DFT (r2SCAN) run on O₁₃Ta₆ [C2/m] finished: imaginary part of the interband dielectric function at 0.5 eV = 14, imaginary part of the interband dielectric function at 0.75 eV = 7.8, imaginary part of the interband dielectric function at 1 eV = 4.7, imaginary part of the interband dielectric function at 1.25 eV = 4.9, imaginary part of the interband dielectric function at 1.5 eV = 5.0, imaginary part of the interband dielectric function at 2 eV = 1.7
DFT (r2SCAN) run on mercury telluride [P6₃/mmc] finished: volumetric mass density = 9.446 g/cc, average nearest-neighbour interatomic distance = 3.069 Å, unit cell dimension a = 4.254 Å, cell length c = 7.363 Å, average nearest-neighbor distance at the 6-coordinate Hg site = 3.069 Å; vs measured: HgTe (F-43m): density 8.079 g/cm³ (single crystal, 290 K)
r²SCAN shifted to the HSE06 gap run on Cs₂O₈P₂Pu [P3̄m1] finished: long-wavelength limit of the optical refractive index n_∞ = 1.63, ion-clamped dielectric constant = 2.67, refractive index at a wavelength of 589 nm = 1.66, zero-frequency electronic birefringence Δn(0) = 0.033, birefringence Δn at 589 nm = 0.041, Abbe no. = 26
rev-vdW-DF2 run on Au₄Sb₃ [R3̄m] finished: net magnetic moment μ = 0.00 μB/atom
TM run on AuGa₆La [P4/mmm], at 10 GPa (remark: doubtful: the cell isn't fully relaxed) finished: mean atomic volume = 17.6 Å³ per atom
DFT (r2SCAN) run on triclinic bikitaite (LiAlSi₂O₆·H₂O) (remark: signs depend on the cell's orientation) finished: piezoelectric matrix element e21 (stress-charge form) = -0.03 C/m², piezoelectric matrix element e22 (stress-charge form) = 0.01 C/m², piezoelectric matrix element e23 (stress-charge form) = -0.01 C/m², piezoelectric matrix element e24 (stress-charge form) = 0.06 C/m², piezoelectric matrix element e25 (stress-charge form) = 0.06 C/m², piezoelectric matrix element e26 (stress-charge form) = -0.03 C/m²
DFT (r2SCAN) run on LaCu3 [R-3m] finished: shear modulus = 27 GPa, Young's modulus E = 74 GPa
r²SCAN with HSE06's shift run on amorphous silicon boron lithium oxide (Si₀.₅₄B₀.₄Li₀.₀₆O₁.₇₁) (remark: a learned potential made the glass) finished: theoretical E_Tauc = 7.730 eV, refractive index (633 nm) = 1.487
DFT (r2SCAN) run on Cs₂Ge₂O₇Sn₂ [P3̄m1] finished: effective mass of electrons in the (001) plane = 0.51 m_e, electron effective mass along the c axis = 1.7 m_e
r²SCAN+U, at the ground state's structure run on GdO₆Rb₃Sc₂ [C2/m] finished: estimated energy separation from the Ce³⁺ 5d state to the conduction band minimum = 0.23 eV
DFT (r2SCAN) run on SrPt2GeSi [P4/nmm] finished: formation energy per atom = -0.92 eV atom⁻¹
HSE06 + spin-orbit coupling run on fluorite-type uranium dinitride finished: Seebeck coefficient S of the undoped material at 900 K = 170 μV K⁻¹
r²SCAN+rVV10 and r²SCAN run on AgCuSiTe₄Zn [I4̄] finished: directionally averaged high-frequency permittivity = 10.72
DFT (r2SCAN) run on Hf₃O₄ [I4̄m2] finished: volumetric mass density = 11.94 g/cc, energy above the convex hull of competing phases = 443 meV atom⁻¹, E_coh = 7.17 eV atom⁻¹, N(E_F) = 0.44 per eV per atom
DFT (PBEsol) run on As₂Ga₅Sb₃ [R3m] (remark: doubtful) finished: phonon thermal conductivity along the c-axis at 300 K = 13.40 W/(m·K)
DFT (r2SCAN) run on Zr6Pd7Al16 [Fm-3m] finished: unscreened Drude ħω_p = 2.72 eV, lowest plasmon energy = 17.18 eV, solar absorptance of an opaque sample = 46 %, light transmittance τ_v of a 10 nm layer = 19 %, mean interband ε″ (800–2500 nm) = 25
r²SCAN+rVV10 run on Pd₃Te₄V [P4̄3m] finished: zz component of the Pd electric-field-gradient tensor in its principal axis system = -3.33 ×10²¹ V/m², palladium electric field gradient (EFG) asymmetry parameter = 0.00, absolute value of eQV_zz/h at the palladium nucleus = 53.1 MHz, highest-frequency Pd NQR line = 15.9 MHz, zz component of the V electric-field-gradient tensor in its principal axis system = 0.00 ×10²¹ V/m², zz component of the Te electric-field-gradient tensor in its principal axis system = -20.9 ×10²¹ V/m²
r²SCAN+rVV10 run on As₂Hg₂KRb [P3̄m1] finished: root mean square atomic displacement (As, ∥ c, 298 K) = 0.178 Å, rms vibrational amplitude of arsenic in a direction perpendicular to c at 298 K = 0.106 Å
DFT (r2SCAN) run on Au₄Sc₃Zr [R3̄m] finished: abs. cross section per particle volume (small sphere in water, 400–700 nm) = 25 μm²/μm³, abs. cross section per particle volume (small sphere in water, 700–1350 nm) = 8.4 μm²/μm³
r²SCAN+U+rVV10 run on Cl₆InPbV [P312] finished: 300 K effective density of valence-band states N_V = 1.2e+20 cm⁻³, separation of the two highest valence bands in the VBM spin channel = 0.35 eV, energy spacing ΔE between the α- and β-spin valence-band tops = 0.20 eV
HSE06 + spin-orbit coupling run on interface of In₀.₁₈₇₅Al₀.₃₇₅Ga₀.₄₃₇₅As with In₀.₈₇₅Ga₀.₁₂₅As₀.₉₃₇₅P₀.₀₆₂₅, strained to InP (001) finished: conduction band offset ΔE_c (positive if lower in In₀.₁₈₇₅Al₀.₃₇₅Ga₀.₄₃₇₅As) = -0.591 eV, valence band offset ΔE_v (positive if lower in In₀.₈₇₅Ga₀.₁₂₅As₀.₉₃₇₅P₀.₀₆₂₅) = -0.194 eV, theoretical E_g(In₀.₁₈₇₅Al₀.₃₇₅Ga₀.₄₃₇₅As) = 1.210 eV, theoretical E_g(In₀.₈₇₅Ga₀.₁₂₅As₀.₉₃₇₅P₀.₀₆₂₅) = 0.426 eV
DFT (r2SCAN) run on GaMnRuTa [F4̄3m] finished: maximum local spin magnetic moment μ_spin within a sphere = 3.29 μ_B
DFT (r2SCAN) run on Rh₂SnZr [Pmmn] finished: CIE L* = 76, a* value = -2, CIE b* = -1, metric chroma C*_ab = 2
DFT (r2SCAN) run on LuNb₀.₅Ta₀.₅O₄ [C2/c], random mixed crystal finished: enthalpy of mixing = 0.3 meV atom⁻¹, mixing enthalpy interaction parameter = 0.008 eV per shared site, volumetric mass density = 8.79 g/cc, excess volume over the linear Vegard interpolation between end members = -0.1 %
DFT (r2SCAN) run on Al₅FePdSr [Imm2] finished: shear modulus = 48.2 GPa, Young's modulus E = 119 GPa, Poisson ratio (ν) = 0.23, volumetric mass density = 4.29 g/cc, bulk modulus under hydrostatic loading = 73.2 GPa, universal anisotropy = 0.11
r²SCAN shifted to the HSE06 gap run on Ag₅BiSe₄ [C2/m] finished: theoretical E_onset − E_g = 0.80 eV, energy at which direct absorption first reaches 10 per micrometre = 1.47 eV, direct-transition absorption coefficient α(589 nm) = 29 per μm, η_max of an ideal 0.5 μm thick solar cell (direct transitions only) = 5.5 %
DFT (r2SCAN) run on Fe₂V₃ [P4/mmm] finished: 450 nm reflectance = 53 %, 550 nm reflectance = 51 %, 633 nm reflectance = 54 %, 650 nm reflectance = 54 %
PBEsol + spin-orbit coupling run on Ta₂Te₃ [C2/m] finished: resistivity temperature coefficient α at 300 K = 0.35 % per K, resistivity ρ at T = 77 K = 33 uOhm cm, 8 nm wire resistivity at 300 K along the best of three axes = 130 uOhm cm, current-weighted MFP at 300 K = 3.2 nm, τ_Drude (300 K) = 11 fs, electronic thermal conductivity from the Wiedemann–Franz law at 300 K = 4.4 W/(m·K)
DFT (r2SCAN) run on AlF₆InMg [P312] (remark: signs depend on the cell's orientation) finished: electronic term of the EO tensor element r22 = -0.29 pm/V, electronic term of the EO tensor element r41 = 0.00 pm/V
DFT (r2SCAN) run on SnV₃ [Cmcm] finished: mean atomic volume = 15.7 Å³ per atom; vs measured: SnV3 (Pm-3n): volume 14.99 Å³/atom (diffraction)
DFT (r2SCAN) run on sodium sulfate-III finished: bulk/shear modulus ratio = 1.80, v_l = 5.59 km s⁻¹, transverse sound velocity = 3.16 km s⁻¹, v_m = 3.51 km s⁻¹, Debye temperature T_D = 453 K, lower limit of lattice thermal conductivity = 1.2 W/(m·K)
DFT (r2SCAN) run on Hg₃Se₅TeZn₃ [P3m1] (remark: without LO-TO splitting) finished: top zone-centre optical mode = 225 cm-1